compound; symmetry; system; functional; result; observed
Y5AgAu4; P4/mmm, No. 123; -; r2SCAN; calculated band gap 0.0 eV; -
Cu3Be5Fe2O5; P3m1, No. 156; -; r2SCAN; "ρ_calc 5.38 g/cc; formation energy with respect to competing phases 182 meV per atom; cohesive energy 5.42 eV/atom; N(E_F) 0.21 per eV per atom"; -
Ti3TaAl2C2; P3m1, No. 156; -; r2SCAN; "ω_p (E ∥ a) 3.7 eV; ω_p (E ∥ c) 2.2 eV"; -
PtGa2Al; Cmcm, No. 63; -; r2SCAN; "optical absorption per unit volume of a small spherical particle in water between 400 and 700 nm 10 μm²/μm³; optical absorption per unit volume of a small spherical particle in water between 700 and 1350 nm 4.5 μm²/μm³"; -
BeCu2ZrS4; I-42m; -; SevenNet-0 (machine-learned potential); bulk modulus 80 GPa; -
Ge3Bi2Te6; R3m; -; HSE12; calculated band gap 0.0 eV; Ge3Bi2Te6 (R-3m): band gap 0.24 eV (0 K, intrinsic conductivity against temperature)
Ba2SrCaPd; P4/mmm, No. 123; -; r2SCAN; "absorptive part of the interband relative permittivity at 3 eV 5.5; absorptive part of the interband relative permittivity at 5 eV 2.0"; -
LiNbO3-type MgTiO3; R3c; +1.5% uniaxial strain along [1-100]; LDA; harmonic average of the effective mass of holes over crystal directions 1.884 m_e; -